- Pd6CrTi [P4/mmm]: r²SCAN elastic stiffness constant C11 219 GPa, elastic stiffness constant C12 158 GPa, elastic stiffness constant C13 150 GPa, elastic stiffness constant C33 222 GPa, elastic stiffness constant C44 97.5 GPa, elastic stiffness constant C66 110 GPa
- Ga3IrCa [I4mm]: r²SCAN elastic stiffness constant C11 111 GPa, elastic stiffness constant C12 45.1 GPa, elastic stiffness constant C13 76.8 GPa, elastic stiffness constant C33 145 GPa, elastic stiffness constant C44 27.9 GPa, elastic stiffness constant C66 22.3 GPa
- PdLaSb [F-43m], in the ErPdSb lattice: HSE (remark: without LO-TO splitting) ω_max(Γ) 182 cm⁻¹
- ZrSb [P2_13]: r²SCAN ωp 3.8 eV, vF,rms 0.54 ×10⁶ m/s, sum of the spin-up and spin-down DOS at the Fermi energy 0.44 per eV per atom, Eliashberg coupling constant λ 0.29, λtr 0.30, phonon energy at 50% of the integrated transport EPC strength λtr 18 meV
- CrB-type PtHf: r²SCAN small-sphere absorption in water over the 400–700 nm range 16 μm²/μm³, small-sphere absorption in water over the 700–1350 nm range 5.3 μm²/μm³
- KRaYB2O6 [R3m]: r²SCAN enthalpy of formation -3.0 eV/atom
- baddeleyite-type niobium oxynitride: r2SCAN shifted to the HSE06 gap refractive index at 589 nm for light polarized almost perpendicular to the bc plane 2.99, refractive index (589 nm, 9° from c) 3.08, refractive index for 589 nm light polarised parallel to the b-axis 3.26
- beta-platinum dioxide, bands: hse06, direction: fastest, kelvin: 300, field: 20, length: 50, deformation: 0.5: ensemble Monte Carlo (on r2SCAN's valleys corrected by HSE06, with an input set by hand) (remark: with an input chosen by hand, still rising where the simulation ends) maximum of the electron velocity–field curve 0.69 10⁷ cm/s
- GaPd5P [P4/mmm]: r2SCAN + SOC (remark: The undoped crystal's own electrons and holes change the coefficient by 10 μV/K or more up to 10²⁰ per cm³ at 300 K, up to 10²¹ at 600 K and up to 10²¹ at 900 K, and the second set's often at heavier doping and lower temperature too. Those values, of which some even have their sign reversed, hang on the overlap, and on giving electrons and holes the same relaxation time. r2SCAN can close a real gap) σa/τ (undoped, 300 K) 170 ×10¹⁸ per Ω m s, σa/τ (undoped, 600 K) 180 ×10¹⁸ per Ω m s, σa/τ (undoped, 900 K) 180 ×10¹⁸ per Ω m s, intrinsic electrical conductivity in the c direction divided by the relaxation time at room temperature 250 ×10¹⁸ per Ω m s, intrinsic electrical conductivity in the c direction divided by the relaxation time at 600 K 250 ×10¹⁸ per Ω m s, intrinsic electrical conductivity in the c direction divided by the relaxation time at 900 K 250 ×10¹⁸ per Ω m s
- Fm-3m LiF(100) on P63mc BeO(10-10): r2SCAN+rVV10 work of separation per unit area 0.863 J m-2, shortest interfacial contact distance 1.61 Å, interface dipole Δ -1.06 eV
- SiSeS [Ima2]: r2SCAN and r2SCAN+rVV10 ε(0) 5
- AgTaO3 (silver tantalate) [R-3c]: r2SCANh volume per atom 12 A^3/atom [observed: AgTaO3 (R3c): volume 12.10 Å³/atom (diffraction)]
- Na2UO4 (sodium monouranate) [Pbam], (100) surface, O-terminated, with O and Na beneath, from the bulk band edges: HSE surface ionization potential (IP) 7.1 eV
- InNi2Tm2 [Cmmm]: r²SCAN enthalpy of formation -0.6 eV/atom
- HfTiO4 (hafnium titanate) [Pca2_1]: r²SCAN total magnetic moment per atom 0.0 μB/atom
- TiAl3N4 [Pmn2_1]: HSE calculated E_gap 1.9 eV
- ZnTbCsSe3 [Cmcm]: r2SCAN+rVV10 shear modulus 19.2 GPa, E 47.2 GPa, Poisson's ratio 0.23, density 5.54 g/cm3, K 27.8 GPa, elastic anisotropy index Aᵁ 1.2 [observed: density 5.493 g/cm³ (orthorhombic, 153 K, X-ray density)]
- ThAg2K2S4 [C2/m], +0.8% uniaxial deformation along [100]: GGA-PBEsol lowest q = 0 optical phonon frequency ν_opt (minus sign if imaginary) 61.62 cm⁻¹
- GaRb5Br6 [C2/m]: r2SCAN+rVV10 shifted to the HSE06 gap photon energy at which the direct absorption coefficient reaches 1 μm⁻¹ 4.82 eV, calculated optical absorption onset relative to Eg 0.01 eV, photon energy at which the direct absorption coefficient reaches 10 μm⁻¹ 4.97 eV, direct-transition absorption coefficient α(589 nm) 0.00 per μm, maximum theoretical PV efficiency for a 0.5-micrometer-thick absorber (direct absorption only) 0.0 %
- ZnMg3O4 [P4/mmm], (111) surface, terminated by a half layer of ZnO, with MgO beneath: r²SCAN calculated surface bandgap Eg 2.35 eV
- BaNiPdSn2 [I-4m2]: r²SCAN bulk resistivity times mean free path along the axis where the product is largest 21.2 ×10⁻¹⁶ Ω m²
- MnBr2Cl [Pnna]: HSE calculated E_gap 0.3 eV
- MnCuYTe3 [Cmcm], 2D form, 1L nanosheet: rVV10 total magnetic moment per atom 0.8 μB/atom
- SiGe(100) with a SrSi overlayer: r²SCAN interfacial energy 0.173 J m-2